BaCa(CO3)2 (space group P21/m) by r2SCAN → shear modulus 29.8 GPa, Young's modulus 77.2 GPa, Poisson ratio 0.30, density 3.70 g/cm³, hydrostatic bulk modulus 60.5 GPa, universal anisotropy index 1.3 [experiment: density = 3.65 g/cm³ (barytocalcite, calculated from X-ray cell), bulk modulus = 57 GPa (barytocalcite, monoclinic, single crystal, 300 K, high-pressure single-crystal and powder XRD)]
Cs2CuAs (space group Cmcm) by r2SCAN → elastic Debye temperature 114.0 K